According to r2SCAN, WAlB (Cmcm) has a mean linear thermal expansion at 300 K in the full quasi-harmonic approximation by r2SCAN of 6.7 10⁻⁶/K and a share of the positive part of the expansion at 300 K that modes with a negative Grüneisen parameter cancel, by r2SCAN of 0.0 %.

At the r2SCAN+rVV10 level, Ra$_2$Pt$_2$Ag (#71) shows a density of 11.59 g/cm³, an energy above competing phases of 36 meV/atom, a cohesive energy of 4.30 eV/atom and a states at Fermi level of 0.32 per eV per atom.

At the G0W0 from r2SCAN level, cubic K2LiAlF6 (Fm-3m) shows a calculated excess of the least direct gap over the band gap by G0W0, before the exciton of 0.00 eV.

According to r2SCAN+rVV10, TiP$_2$O$_6$ (#148) has a calculated band gap of 2.77 eV.

In experiments on ZnS (F-43m), the electron mass is 0.3 m_e (zincblende, 298 K). At the PBE+D3 level, zinc-blende ZnS (F-43m) shows an electron effective mass of 0.18 electron masses.

At the PBE level, MnPdAs (#216) shows a calculated band gap of 0.00 eV.

At the PBEsol level, cubic SrF2 (Fm-3m) shows a calculated smallest direct gap of 6.946 eV.

At the PBEsol level, LaB$_2$O$_4$Cl (#5) shows a magnetic moment of 0.00 μB per atom.

According to HSE06, Rb$_2$Mg$_2$Cr$_3$O$_{12}$ (#198) has a calculated band gap of 4.23 eV.

In experiments on NaV2O5 (α', Pmn21), the density is 3.47 g/cm³ (X-ray density from lattice constants). According to r2SCAN, alpha′-NaV$_2$O$_5$ has a density of 3.50 g/cm³ and a cohesive energy of 5.64 eV/atom.

At the r2SCAN+rVV10, from the elastic constants level, LuOI (lutetium oxyiodide) (#166) shows a longitudinal sound speed of a polycrystal of 3.04 km/s, a shear sound speed of a polycrystal of 1.71 km/s and a Debye temperature from the elastic constants of 186 K.

At the r2SCAN, of the electrons alone, at long wavelengths level, Ca$_3$SnSe$_4$ (#123) shows a birefringence of 1.051 and a refractive index of 3.300.

According to r2SCAN, NdAgTi2O6 (R32) (remark: 4f levels left out) has a calculated least direct gap of 1.84 eV.

According to PBEsol, Mg$_5$Al$_3$ (#38) has a bulk modulus of 51 GPa.

Measurements on TiO2 (anatase, I41/amd) find a smallest direct gap of 3.98 eV (experiment quoted from earlier work). At the HSE06 level, TiO2 (I4/mmm) shows a calculated least direct gap of 3.86 eV.

According to r2SCAN, Li2MgZnAs2 (P-4m2) has a density of 3.82 g/cm³, an energy above competing phases of 17 meV/atom and a cohesive energy of 2.76 eV/atom.